Computed values

Formula & Space group & Case & Theory & Remark & Result & experimental value \\
\hline
normal spinel MgAl2O4 & - & - & rev-vdW-DF2 & - & calculated least direct gap 5.30 eV & - \\
orthorhombic K2BiTi2NbO9 & Pmm2, #25 & - & HSE & - & calculated least direct gap 4.07 eV & - \\
monoclinic C6H16Cl2N2O3 & P21, #4 & - & HSE & - & calculated least direct gap 6.41 eV; calculated band gap with spin-orbit coupling 6.40 eV & - \\
triclinic BaZrWN4 & P1, #1 & - & r²SCAN & - & calculated least direct gap 2.95 eV & - \\
tetragonal Na2C2 & I41/acd, #142 & - & r²SCAN & - & calculated least direct gap 3.83 eV & - \\
monoclinic Na3ErTm2S6 & C2/m, #12 & - & HSE & 4f levels left out & calculated least direct gap 3.69 eV & - \\
trigonal Dy2O3 & P3m1, #156 & - & HSE & 4f levels left out & calculated least direct gap 4.64 eV & Dy2O3 (Ia-3): band gap = 5.0 eV \\
orthorhombic BaHo2CuO5 & Pnma, #62 & - & RPBE & 4f levels left out & calculated least direct gap 0.88 eV & - \\
HgH2F5 & P1 & - & HSE & - & calculated least direct gap 2.33 eV; calculated band gap with spin-orbit coupling 2.20 eV & - \\
orthorhombic Cs2Ni3Se4 & Fmmm, #69 & - & HSE & - & calculated least direct gap 2.31 eV; calculated band gap with spin-orbit coupling 1.95 eV & - \\
monoclinic Na4BaSi2Se6 & C2, #5 & - & HSE & - & calculated least direct gap 3.61 eV; calculated band gap with spin-orbit coupling 3.53 eV & - \\
monoclinic C2H4N8O2Zn & C2/c, #15 & - & r2SCAN+rVV10 & - & calculated least direct gap 4.70 eV & - \\
tetragonal AgIn2SbTe2 & I-4m2, #119 & - & GW (G0W0 from HSE06) & - & calculated least direct gap 0.63 eV; quasiparticle weight at valence top 0.76; quasiparticle weight at conduction bottom 0.78 & - \\
trigonal BaScNpO6 & P-31c, #163 & - & HSE & - & calculated least direct gap 3.12 eV; calculated band gap with spin-orbit coupling 2.81 eV; calculated least direct gap with spin-orbit coupling 2.81 eV & - \\
triclinic AgZnF5 & P-1, #2 & - & HSE & - & calculated least direct gap 1.65 eV; calculated band gap with spin-orbit coupling 1.43 eV & - \\
monoclinic K2CeUN4 & P2/m, #10 & - & r²SCAN & - & calculated least direct gap 1.39 eV; calculated band gap with spin-orbit coupling 1.08 eV & - \\
monoclinic RbAuCl4 & C2/c, #15 & on the r2SCAN+rVV10 structure & HSE & - & calculated least direct gap 3.19 eV & - \\
scheelite-type PbWO4 & I41/a, #88 & - & HSE06, corrected for spin-orbit coupling & - & calculated least direct gap 4.41 eV & band gap = 4.7 eV (thermoluminescence and photocurrent) \\
orthorhombic Ba2SmInSe5 & Cmc21, #36 & - & PBE+D3 & 4f levels left out & calculated least direct gap 1.07 eV & - \\
cubic ordered InSb0.75As0.25 & P-43m, #215 & - & GW (G0W0 from HSE06) & - & calculated least direct gap 0.25 eV; quasiparticle weight at valence top 0.75; quasiparticle weight at conduction bottom 0.77 & - \\
tetragonal AgThNTe & P4/nmm, #129 & - & r²SCAN & - & calculated least direct gap 1.67 eV & - \\
orthorhombic K6FeCl8 & Immm, #71 & - & r2SCAN+U+rVV10 & - & calculated least direct gap 3.24 eV & - \\
tetragonal PdCrGeO6 & P42nm, #102 & - & HSE & - & calculated least direct gap 2.26 eV & - \\
monoclinic Cs4CuAgP2 & C2/m, #12 & - & HSE & - & calculated least direct gap 1.67 eV; calculated band gap with spin-orbit coupling 1.56 eV & - \\
tetragonal BaSr3Te2Se2 & P4/nmm, #129 & - & HSE & - & calculated least direct gap 2.20 eV; calculated band gap with spin-orbit coupling 1.90 eV & - \\
BiSbTe2S & R3m & - & HSE & - & calculated least direct gap 0.54 eV & - \\
Ga2Al4O9 & P-3c1 & - & GW (G0W0 from r2SCAN) & - & calculated least direct gap 7.88 eV; quasiparticle weight at valence top 0.81; quasiparticle weight at conduction bottom 0.85; calculated band gap with spin-orbit coupling 7.83 eV; calculated least direct gap with spin-orbit coupling 7.88 eV & - \\
cuprite-type Ag2O & - & no spin & r2SCAN+U & - & calculated least direct gap 0.24 eV & Ag2O (Pn-3m): band gap = 1.2 eV (300 K) \\
Cs2RuI2F4 & C2/m & - & r2SCAN+rVV10 & - & calculated least direct gap 0.49 eV; calculated band gap with spin-orbit coupling 0.35 eV & - \\
orthorhombic IrAsS & Pca21, #29 & - & r²SCAN & - & calculated least direct gap 2.41 eV; calculated band gap with spin-orbit coupling 1.63 eV & - \\
orthorhombic Mg3PtO5 & Pmn21, #31 & no spin & r²SCAN & - & calculated least direct gap 1.02 eV & - \\
tetragonal PH4I & P4/nmm, #129 & - & HSE & - & calculated least direct gap 4.91 eV; calculated band gap with spin-orbit coupling 4.49 eV; calculated least direct gap with spin-orbit coupling 4.62 eV & - \\